Laboratory data

compound, source, cell volume [Å³]
"LiAl (NaTl type, Fd-3m, 16 atoms per cell, measured at 300 K, corrected to 10 K for thermal expansion)", experimental, 253.6
"Rh2Se9Cl6 (I41/a, 136 atoms per cell, 297 K, diffraction)", experimental, 3531
"Zn(CN)2 (C3, cubic, P-43m, Z = 2)", experimental, 204.3
"GdCo5 (P6/mmm, 6 atoms per cell)", experimental, 85.19
"BaSiPt (P213, Z = 4, single crystal, 293 K, single-crystal X-ray diffraction)", experimental, 290.6
"IrGe (orthorhombic MnP-type, Pnma, 8 atoms per cell, Pnma setting, single crystal X-ray diffraction)", experimental, 122.9
"NdNO4 (Pnma, Z = 4, 293 K, diffraction)", experimental, 338.5
"C16H18O8Zn (C2, Z = 2, 296 K, diffraction)", experimental, 817.2
"AlAsO4 (trigonal, P3121, Z = 3)", experimental, 246.1
"Cu3H9C18S3N9O16 (R-3, hexagonal axes, 348 atoms per cell, 293 K, diffraction)", experimental, 5311
"Se (hexagonal A8, P3121, 3 atoms per cell)", experimental, 81.77
"C16H20Cl2FeMnN6O2 (P-1, Z = 1, 298 K, diffraction)", experimental, 493.6
"Dy2O2S (P-3m1, 5 atoms per cell, powder, XRD pattern fitting)", experimental, 82.06
"SrPdF4 (KBrF4 type, I4/mcm, 24 atoms per cell)", experimental, 360.7
"WC (P-6m2, Z = 1, diffraction)", experimental, 20.75
"Cr3Os (Pm-3n, Z = 2, diffraction)", experimental, 102.8